{"formula": "Ag₂Ca₅Ge", "sg": "I4/mcm", "xc": "r2SCAN meta-GGA", "average volume per atom [Å3/atom]": 29}
{"formula": "BaIrRhO6", "sg": "P312", "case": "at 2 GPa", "xc": "optPBE-vdW", "average volume per atom [Å3/atom]": 15}
{"formula": "AgBa₆Pd", "sg": "R3̄", "xc": "r2SCAN meta-GGA", "average volume per atom [Å3/atom]": 54}
{"formula": "Cr₇V", "sg": "I4/mmm", "case": "at 6 GPa", "xc": "r2SCAN+SOC", "average volume per atom [Å3/atom]": 11}
{"formula": "AgAuCl4", "sg": "C2/c", "case": "-2% biaxial strain in the (001) plane", "xc": "PET-OMAD-S+D3(BJ) (machine-learned potential)", "average volume per atom [Å3/atom]": 22, "expt.": "unstrained AgAuCl4 (C2/c): volume 24.88 Å³/atom (diffraction)"}
{"formula": "C2H8Cl3CuN", "sg": "C2/c", "xc": "r2SCAN+rVV10", "average volume per atom [Å3/atom]": 12}
{"formula": "Cd₂Hg₄STe₅", "sg": "P3m1", "case": "+0.5% uniaxial strain along [1-100]", "xc": "GGA-PBEsol", "average volume per atom [Å3/atom]": 33}
{"formula": "Zr2OsPdSb2", "sg": "I-42d", "xc": "r2SCAN meta-GGA", "average volume per atom [Å3/atom]": 21}
{"formula": "Al₃MnY", "sg": "Pnma", "xc": "r2SCAN meta-GGA", "average volume per atom [Å3/atom]": 19}
{"formula": "Cr₅S₄", "sg": "I4/m", "xc": "r2SCAN meta-GGA", "average volume per atom [Å3/atom]": 16}
{"formula": "Al₃Ca₂Rh", "sg": "R3̄m", "xc": "DFT-LDA", "average volume per atom [Å3/atom]": 19}
{"formula": "MoSTe₃W", "sg": "Pm", "xc": "PET-OMat-S+D3(BJ) (machine-learned potential)", "average volume per atom [Å3/atom]": 23}